With DFT (r2SCAN), we obtain for Li2CdMn4N4 (Pmm2, no. 25) an enthalpy of formation of -0.39 eV/atom.
Experimentally, CuO (C2/c) has a density of 6.4 g/cm³ (293 to 298 K) and a cohesive energy of 744.8 kJ/mol, or 3.86 eV per atom (standard enthalpy of atomisation at 298 K). With DFT (r2SCAN), we obtain for copper monoxide (P42/mmc, no. 131) a calculated density of 6.14 g/cc, a formation energy with respect to competing phases of 9 meV per atom and a cohesive energy (E_coh) of 4.13 eV/atom.
With r2SCAN+U, we obtain for RbCr2F6 (I-4m2, no. 119) a cell volume per atom of 14.7 Å³/atom.
Calculations on Ba2AgAuSb2 (P-6m2, no. 187) with DFT (PBE) yield a calculated density of 7.11 g/cc, a formation energy with respect to competing phases of 0 meV per atom, a cohesive energy (E_coh) of 3.33 eV/atom and a N(EF) of 0.023 per eV per atom.
Experiment gives TiNiSn (F-43m) a volume of 17.47 Å³/atom (diffraction). With DFT (PBEsol), we obtain for half-Heusler titanium nickel stannide a cell volume per atom of 16.9 Å³/atom.
Calculations on Ta2AlC MAX phase (wavelength: 633, thickness: 10) with r2SCAN+rVV10, for the best-conducting or the mean polarisation yield a lowest plasmon energy ħω_p (highest-conductivity or averaged polarization) of 21.45 eV.
With DFT-LDA, we obtain for Ag2GaAlS4 (Fmm2, no. 42) (remark: doubtful: it includes the strain energy of another functional's geometry) a relative energy vs. I-4 ordering of 33.91 meV per atom.
With DFT (r2SCAN), we obtain for thorium monotelluride (P-6m2, no. 187) a net magnetization of 0.00 μB/atom.
Calculations on Cs3Ni2I7 (Cm) with r2SCAN+rVV10 yield a net magnetization of 0.00 μB/atom.
Calculations on sodium tetrathioarsenate (Cmc21, no. 36) with DFT (r2SCAN) (remark: without LO-TO splitting) yield a highest phonon wavenumber at q = 0 (without LO–TO splitting) of 452 cm^-1.
Calculations on LiC (Immm, no. 71) (pressurized to 8 GPa) with DFT (PBEsol) yield a theoretical smallest valence-to-conduction band gap at the same k-point of 2.987 eV.
Calculations on Cs3P7 (P41, no. 76) with r2SCAN with independent particles and HSE06's gap yield an ε∞ (IPA) of 4.95, an Abbe's number of 8.8, a spread in the absorption edge across light polarizations of 0.01 eV, a theoretical maximum solar cell efficiency for a film 500 nm thick of 3.0 % and an α(589 nm) of 0.00 per μm.
When La4Ti3O12 (R-3) is measured, the band gap is 3.9 eV (powder, diffuse reflectance). Calculations on La4Ti3O12 (R-3, no. 148) with DD-RSH-CAM with spin-orbit coupling yield a theoretical band gap Eg of 5.47 eV.
Calculations on magnesium-doped GaAs containing 50 mol% GaP, with a dopant concentration of 10^18.1 cm⁻³, after growth in 10^−2 bar of hydrogen at 1000 °C and anion share 0.8 followed by annealing at 500 °C with r2SCAN yield a log₁₀ of the valence-band hole concentration in cm⁻³ of 18.02, a thermal ionisation energy of the acceptor of 0.0300 eV and a supersaturation in energy terms of -0.683 eV.
With DFT (r2SCAN), we obtain for NaRh2O4 (Fd-3m, no. 227) a calculated density of 5.77 g/cc, a formation energy with respect to competing phases of 56 meV per atom, a cohesive energy (E_coh) of 4.48 eV/atom and a N(EF) of 0.67 per eV per atom.
With DFT (r2SCAN), we obtain for KIr2P2 (I4/mmm, no. 139) a calculated density of 7.99 g/cc, a formation energy with respect to competing phases of -86 meV per atom and a N(EF) of 0.22 per eV per atom.
With DFT (r2SCAN), we obtain for RhIrAl2 (P4/mmm, no. 123) an enthalpy of formation of -1.10 eV/atom.
With PBE0@PBE, we obtain for RbSnAs (P63mc, no. 186) (at the lattice parameters of KSnAs) (remark: doubtful: the step to a band edge, which was taken from another method's bands, may not hold here) a theoretical band gap Eg of 1.13 eV.
Calculations on YAg2 (I4/mmm, no. 139) with r2SCAN+rVV10, from the Fermi surface yield an average unscreened plasma frequency of 4.63 eV.
Calculations on ScTeCl (Pmmn, no. 59) with hybrid DFT (HSE06) yield a theoretical band gap Eg of 1.09 eV.
With r2SCAN+rVV10 with independent particles and HSE06's gap, we obtain for CsGa2SbSe2 (P-4m2, no. 115) an ε∞ (IPA) of 7.57, a spread in the absorption edge across light polarizations of 0.59 eV, a theoretical maximum solar cell efficiency for a film 500 nm thick of 25.2 % and an α(589 nm) of 2.72 per μm.
Calculations on TlSn2Cl5 (I4/mcm, no. 140) with r2SCAN+rVV10 yield a cell volume per atom of 27.1 Å³/atom.
Calculations on a (001)-oriented W2MoSi6 surface (Fmmm, no. 69) (13.6 Å thick) with revPBE (remark: doubtful: it includes the strain energy of another functional's geometry) yield a surface energy per unit area of 2.24 J/m^2.
With DFT (PBEsol), we obtain for CsBi2F7 (Cmmm, no. 65) an enthalpy of formation of -2.53 eV/atom.
Calculations on Ce2Co3Ni (R-3m) with DFT (PBE) yield a calculated density of 9.61 g/cc, a formation energy with respect to competing phases of -7 meV per atom, a cohesive energy (E_coh) of 5.04 eV/atom and a N(EF) of 0.90 per eV per atom.
Calculations on TaW3 (P4/mmm, no. 123) with DFT (PBE) (remark: doubtful: it includes the strain energy of another functional's geometry) yield an enthalpy of formation of -0.08 eV/atom.
Experiment gives unstrained GeTe (rhombohedral, R3m) a Poisson's ratio of 0.25 (ceramic, 300 K, derived from ultrasonic sound velocities) and a longitudinal speed of sound of 3.384 km/s (ceramic, 300 K, ultrasonic flaw detector). Calculations on α-germanium(II) telluride (R3m, no. 160) ((0001) biaxial strain, ε = +0.8%) with DFT (PBEsol) yield a C33 of 56.11 GPa, a C44 of 33.80 GPa, an E_strained − E_unstrained of 1.020 meV per atom, a mean in-plane stress σ∥ (positive = tensile) of 0.788 GPa, a Poisson's ratio νH in the Hill approximation of 0.212 and a longitudinal sound velocity vl (polycrystalline) of 3.635 km/s.
Calculations on Th2AlH4 (I4/mcm, no. 140) with DFT (r2SCAN) yield a net magnetization of 0.00 μB/atom.
With DFT (r2SCAN), we obtain for hexagonal Na3P (P63/mmc) (+2% biaxial strain in the (0001) plane) a wavenumber of the lowest-lying optical phonon at the Brillouin zone centre (negative if imaginary) of 73.46 cm^-1.
With DFT (PBEsol), we obtain for BaScGeH (P-6m2, no. 187) a wavenumber of the lowest-lying optical phonon at the Brillouin zone centre (negative if imaginary) of 95.34 cm^-1.
Calculations on RuCoNi3Al5 (Amm2, no. 38) with r2SCAN+rVV10 yield a net magnetization of 0.15 μB/atom.
With DFT-LDA, we obtain for a 2D sheet of SbGaSe2Te (bilayer, one layer rotated by 180°, Se directly above Se) a D(E) averaged from about 0.2 eV below to about 0.2 eV above EF of 0.160 states/eV per atom.